## Os$_3$ReTi$_4$ (Im$\bar{3}$m)
DFT (r2SCAN) results
calculated band gap: 0.00 eV

## PtCo$_5$Mg$_2$B$_2$ (P4/mbm)
DFT (r2SCAN) results
calculated band gap: 0.00 eV

## AgCuCdSiS4 (I-4)
HSE06+D3 results
calculated band gap: 2.28 eV

## Al$_2$GaBN$_4$ (I$\bar{4}$2m)
r2SCANh results
calculated band gap: 4.36 eV

## Pd$_3$Ti (I4/mmm)
DFT (LDA) results
calculated band gap: 0.00 eV

## Bi$_2$O$_3$ (R$\bar{3}$c)
G0W0 with spin-orbit coupling results
calculated band gap: 3.06 eV
observed: Bi2O3 (α, monoclinic, P21/c): band gap = 2.85 eV

## stannite ZnCu$_2$GeS$_4$ (I$\bar{4}$2m), fixed Cu$_2$ZnSnS$_4$ cell
HISS results
calculated band gap: 1.89 eV
observed: unstrained ZnCu2GeS4 (stannite, I-42m): band gap = 2.25 eV (300 K, direct)

## TiRh$_2$S$_4$ (C2/m)
hybrid DFT (HSE06) results
calculated band gap: 0.48 eV

## MoZrSi$_2$ (Pmm2)
hybrid DFT (HSE06) results
calculated band gap: 0.00 eV

## BaMn2As2 (I4/mmm), on the r2SCAN structure
PBE0 results
calculated band gap: 1.68 eV
observed: band gap = 0.86 eV (single crystal, infrared transmission)

## Ga$_2$Mn$_6$BaK$_3$As$_8$ (P$\bar{3}$m1)
DFT (r2SCAN) results
calculated band gap: 0.00 eV

## TcNa$_2$Br$_6$ (P2$_1$/c)
r2SCAN+rVV10 results
calculated band gap: 1.79 eV

## SnLa$_3$O (Pm$\bar{3}$m)
hybrid DFT (HSE06) results
calculated band gap: 0.00 eV

## spinel GeSi$_2$N$_4$, at 5 GPa
mBEEF results
calculated band gap: 3.87 eV

## Yb$_2$SbI (R$\bar{3}$m)
hybrid DFT (HSE06) results
calculated band gap: 0.86 eV

## Nb$_2$HfC$_2$ (Immm)
HISS+SOC results
calculated band gap: 0.00 eV

## CsKSb2O4 (C2)
DFT (r2SCAN) results
calculated band gap: 2.72 eV

## VAu$_3$O$_4$ (P$\bar{3}$m1)
DD-r2SCANH with spin-orbit coupling results
calculated band gap: 1.60 eV

## Hf4Co4Si7 (I4/mmm)
DFT (r2SCAN) results
calculated band gap: 0.00 eV

## SnGa$_4$Sb$_2$Se (I$\bar{4}$2m)
GW (G0W0 from r2SCAN) results
calculated band gap: 0.61 eV

## OsLaSi$_3$ (I4mm)
DFT (r2SCAN) results
calculated band gap: 0.00 eV

## Sc$_2$CSe (P6$_3$/mmc)
DFT (r2SCAN) results
calculated band gap: 0.00 eV

## Mo$_2$WGe$_4$Si$_2$ (Fmm2)
DFT (PBEsol) results
calculated band gap: 0.00 eV

## Na₅PuS₅ (C2/m, No. 12)
DFT (r2SCAN) results
calculated band gap: 0.82 eV

## ZnAg$_2$Ba$_2$O$_2$S$_2$ (I4/mmm)
DFT (r2SCAN) results
calculated band gap: 0.90 eV

## HgAg$_2$GeS$_4$ (I$\bar{4}$2m), -3% (001) biaxial strain
GLLB-SC results
calculated band gap: 1.22 eV

## cubic AlN (F$\bar{4}$3m)
DD-r2SCANH results
calculated band gap: 5.47 eV
observed: band gap = 5.34 eV (zinc blende, indirect)

## La3Pd4Ge4 (Immm)
DFT (r2SCAN) results
calculated band gap: 0.00 eV
observed: band gap = 0 eV (a metal, no gap)

## Zn$_4$SeTe$_2$S (Cm), +1.6% uniaxial deformation along [001], cell otherwise fixed
DFT (PBEsol) results
calculated band gap: 0.79 eV

## Ti3C2 (C2/m)
DFT (r2SCAN) results
calculated band gap: 0.00 eV

## ZnNiGe$_6$N$_6$ (Fm$\bar{3}$m)
hybrid DFT (HSE06) results
calculated band gap: 0.93 eV

## Rh$_3$PtLi$_3$O$_8$ (R$\bar{3}$m)
hybrid DFT (HSE06) results
calculated band gap: 3.29 eV